Computed values

hexagonal Ti₅Si₃ (0001)/fcc Au (111) junction / r2SCAN+rVV10 / work of separation W_sep: 3.29 J/m² / shortest nearest-neighbour distance across the interface: 2.51 Å / work function difference (Ti₅Si₃ minus Au): -2.22 eV
Dy₉O₅Sb₅ in P4/n, 121Sb Mössbauer spectrum / DFT (r2SCAN) / mean isomer shift δ with respect to InSb: 1.70 mm/s
Ga₂SrY in P4/mmm / DFT (r2SCAN) / electric field gradient (EFG) V_zz at strontium nuclei: -2.62 ×10²¹ V/m² / electric field gradient asymmetry η at the strontium nucleus: 0.00 / magnitude of C_Q(Sr): 19.3 MHz / max. NQR freq. (Sr): 3.22 MHz / electric field gradient (EFG) V_zz at yttrium nuclei: 7.52 ×10²¹ V/m² / electric field gradient asymmetry η at the yttrium nucleus: 0.00
Br₂CEuN₂Sr in Cm / DFT (r2SCAN) / effective density of states in the valence band at 300 K: 1.7e+21 cm⁻³ / separation of the two highest valence bands in the VBM spin channel: 0.00 eV
Ca6Pt2In in Immm / DFT (r2SCAN) / d_NN(Ca–Pt): 2.90 Å / d_NN(Pt–In): 2.97 Å / d_NN(Ca–In): 3.32 Å
CdGeO₅Sn in C2/c / r2SCAN with spin–orbit coupling / energy separation of the spin-split valence bands: 0.00 meV / valence-band linear Rashba/Dresselhaus spin-splitting coefficient: 0.00 eV Å / energy separation of the spin-split conduction bands: 0.00 meV / spin-splitting parameter α of the conduction band: 0.00 eV Å
BABF (BaAl(BO₃)F₂) in P-62c / DFT (r2SCAN) / O 2p PDOS per atom integrated over occupied states: 5.1 / O 2p-band center vs. VBM (occupied states): -2.09 eV / F 2p PDOS per atom integrated over occupied states: 5.7 / F 2p-band center vs. VBM (occupied states): -2.72 eV
CsICl6 in C2/c / r2SCAN+rVV10 / stiffness coefficient c44: 7.5 GPa / stiffness coefficient c55: 8.3 GPa / stiffness coefficient c66: 7.1 GPa / stiffness coefficient c15: -1.7 GPa / stiffness coefficient c25: 2.1 GPa / stiffness coefficient c35: 1.5 GPa
CrSb2 in Pnnm / vdW-DF3-opt2 / volume per atom: 23 Å³ per atom [experiment: volume 22.59 Å³/atom (diffraction)]
CuIrNbRh in F-43m / DFT (r2SCAN) / ε″ (interband, 0.5 eV): 61 / ε″ (interband, 0.75 eV): 53 / ε″ (interband, 1 eV): 49 / ε″ (interband, 1.25 eV): 42 / ε″ (interband, 1.5 eV): 43 / ε″ (interband, 2 eV): 28
chalcopyrite magnesium silicon phosphide / DFT (r2SCAN) / ρ_calc: 2.28 g/cm3 / signed distance to the hull of all other phases (positive above): -77 meV/atom / cohesive energy (E_coh): 3.81 eV atom⁻¹ [experiment: density 2.296 g/cm³ (chalcopyrite, X-ray)]
ordered Ga₀.₇₅Al₀.₂₅Sb in P-43m, native Sb interstitial, at the allowed chemical potentials that minimize its formation energy / r2SCAN+rVV10 with HSE06 band edges / E_form at the VBM (q = +3): 3.16 eV / E_form at the VBM (q = +2): 3.34 eV / E_form at the VBM (q = +1): 2.95 eV / E_form at the VBM (q = 0): 3.35 eV / E_form at the VBM (q = -1): 3.99 eV / E_form at the VBM (q = -2): 5.34 eV
W5Mo in Cmmm / DFT (r2SCAN) / volume per atom: 16 Å³ per atom
C₁₄H₁₂Br₄ in P-1 / r2SCAN+rVV10 shifted to the HSE06 gap / n_∞: 1.93 / optical dielectric constant: 3.73 / refractive index n (λ = 589 nm): 2.03 / static electronic birefringence: 0.382 / double refraction for 589 nm light: 0.512 / Abbe number: 11
AcAg2Zn3 in P6/mmm / DFT (r2SCAN) / d_NN(Ag–Zn): 2.76 Å / d_NN(Ac–Ag): 3.23 Å
Rb2LaPuO6 in Fm-3m / hybrid DFT (HSE06) / calculated bandgap energy: 3.3 eV
Mg₂O₈Ti₃ in P-1 / PBE0 / formation energy: -3.1 eV atom⁻¹
Cs₁₃Rb in R-3 / DFT (r2SCAN) / Cs 5p PDOS per atom integrated over occupied states: 6.0 / mean energy of the filled cesium 5p states measured from the Fermi level: -11.27 eV / Rb 4p PDOS per atom integrated over occupied states: 6.0 / mean energy of the filled rubidium 4p states measured from the Fermi level: -13.65 eV
At₆PaRb₂ in Fm-3m / r2SCAN+rVV10 / average electron effective mass: 6.80 m₀
B₂GaMg₂Pt₅ in P4/mbm / DFT (r2SCAN) / electric field gradient (EFG) V_zz at magnesium nuclei: 0.80 ×10²¹ V/m² / electric field gradient asymmetry η at the magnesium nucleus: 0.48 / magnitude of C_Q(Mg): 3.85 MHz / max. NQR freq. (Mg): 1.11 MHz / electric field gradient (EFG) V_zz at gallium nuclei: 1.96 ×10²¹ V/m² / electric field gradient asymmetry η at the gallium nucleus: 0.00
AcAlO3 in Pm-3m / DFT (r2SCAN) / ρ_calc: 8.70 g/cm3 / signed distance to the hull of all other phases (positive above): -112 meV/atom / cohesive energy (E_coh): 6.72 eV atom⁻¹
Ba2Zn3Al4Sn in P-4m2 / DFT (r2SCAN) / mean atoms-in-molecules (AIM) charge on Ba: 1.16 e / mean atoms-in-molecules (AIM) charge on Zn: -0.90 e / mean atoms-in-molecules (AIM) charge on Al: 0.41 e / mean atoms-in-molecules (AIM) charge on Sn: -1.27 e
AgCo₄Zr in F-43m / DFT (r2SCAN) / ρ_calc: 8.95 g/cm3
CoMo₃Ru₄ in Cmm2 / DFT (r2SCAN) / cell length a: 5.385 Å / length of lattice vector b: 7.615 Å / c-axis length: 5.449 Å / ρ_calc: 11.16 g/cm3 / average nearest-neighbour interatomic distance: 2.602 Å